Computed values

formula, space group, system, theory, remark, result, lab value
Cs₂MgNp₂Se₆, C2/m, -, r²SCAN+rVV10, -, energy above hull (E_hull) 24 meV/atom; energy of cohesion 4.26 eV atom⁻¹; crystallographic density D_x 5.54 g/cm^3, -
Nd₂FeCoO₆, P4/mmm, at 15 GPa, PET-OMat-S (machine-learned potential), -, atomic volume 10.3 Å^3/atom, -
Cu₅Au, Cmmm, -, r2SCAN, -, W_ad on MgO(001) (r2SCAN) 0.40 J m⁻²; γ_int with MgO(001) (r²SCAN) 2.08 J m⁻²; r2SCAN ratio of work of adhesion on MgO(001) to work of cohesion 0.14, -
Ag₆NiF₁₂, R3̄, -, r²SCAN+U, -, net magnetization 0.11 μB per atom, -
MgBeSe₂, Cm, -, r2SCAN, -, elastic constant C11 113 GPa; elastic constant C12 27.6 GPa; elastic constant C13 45.9 GPa; elastic constant C22 106 GPa; elastic constant C23 42.3 GPa; elastic constant C33 109 GPa, -
Ba3(AsO4)2, R-3m, "(0001) surface, ending in Ba over 3 O", r2SCAN, -, mean tensile surface stress (τ_11 + τ_22)/2 0.4 N/m, -
kesterite copper zinc tin sulfide, -, +2.4% biaxial strain in the (001) plane, PBEsol+D3(BJ), -, atomic volume 19.3 Å^3/atom, "unstrained Cu2ZnSnS4 (I-4): volume = 20.02 Å³/atom (293 K, diffraction)"
V₃W₅, P4/mmm, -, MACE-MPA-0 (machine-learned potential), -, frequency of the lowest Γ-point optical mode (negative values denote imaginary frequencies) 59.46 1/cm, -
B27 titanium monosilicide, -, -, r2SCAN, -, thermal pressure coefficient along the a axis at room temperature 3.5 MPa/K; thermal pressure coefficient along the b axis at room temperature 3.7 MPa/K; ∂P_c/∂T at constant strain at room temperature 3.5 MPa/K, -
α-CF4, C2/c, at 1.5 GPa, HSE06+D3, -, longest F bond length in the first coordination shell 1.325 Å; volume change -12.71 %, -
Bi₂S₆O₂₁, P1̄, -, r²SCAN+SOC, -, r2SCAN band gap with spin-orbit coupling 3.87 eV, -
ZnSnAsP, R3m, -, r²SCAN shifted to the HSE06 gap, -, n_o(589 nm) 3.71; refractive index along the c axis at 589 nm 4.63, -
LuH₂Se₂Cl, P2₁/m, -, r2SCAN, -, effective mass of electrons 0.64 m_0, -
BaB2S3O13, Pnma, -, r2SCAN, -, bulk modulus B_0 36 GPa, -
Y₂Pt₅Ga, I4mm, -, r2SCAN, -, imaginary part of the interband dielectric function at 3 eV 14; imaginary part of the interband dielectric function at 5 eV 8.5, -
rhombohedral dysprosium oxide fluoride, -, "point defect Hf_Dy, in the growth that favours it most", r²SCAN with HSE06 band edges, -, defect formation energy with E_F halfway between the VBM and CBM -0.92 eV, -
Sc₃NiAl₃Ge₂, P6̄2m, -, r2SCAN, -, mean atoms-in-molecules (AIM) charge on Sc 1.49 e; mean atoms-in-molecules (AIM) charge on Ni -3.12 e; mean atoms-in-molecules (AIM) charge on Al 1.16 e; mean atoms-in-molecules (AIM) charge on Ge -2.42 e, -
"amorphous Ge–As–Te–Se (13 at.% Ge, 8 at.% As, 72 at.% Te and 7 at.% Se)", -, -, r²SCAN with HSE06's shift, a learned potential made the glass, n at 1550 nm 4.353, -
Ag₂Mn(BO₃)₂, R3̄, -, r²SCAN+U, -, gravimetric heat capacity at constant volume (298 K) 0.474 J/g·K, -
spodiosite-type Ca₂(PO₄)Cl, -, electrons in the conduction band, r²SCAN+SOC, -, (PF/τ)_max (300 K) 3.0 ×10¹⁰ W/(m K² s); (PF/τ)_max (600 K) 8.1 ×10¹⁰ W/(m K² s); (PF/τ)_max (900 K) 14 ×10¹⁰ W/(m K² s), -
C₂₈H₂₈Br₂Cd₂N₄O₁₀, P1̄, "(011) surface plane, H-terminated, with H and H beneath", r²SCAN+rVV10, -, γ_surf 0.25 J m⁻², -
BaCa₄Zn₂, Cmmm, -, r2SCAN, -, density of electronic states at ε_F 0.93 per eV per atom, -
ZnIn2Te3Se, P1, "Li on Zn's site, in the growth that favours it most", r²SCAN+rVV10 with HSE06 band edges, -, defect formation energy with E_F halfway between the VBM and CBM 0.32 eV, -
Sc₂Ni₆C, Fm3̄m, -, r2SCAN, -, reflectivity at 450 nm 48 %; reflectivity at 550 nm 49 %; reflectivity at 633 nm 54 %; reflectivity at 650 nm 55 %, -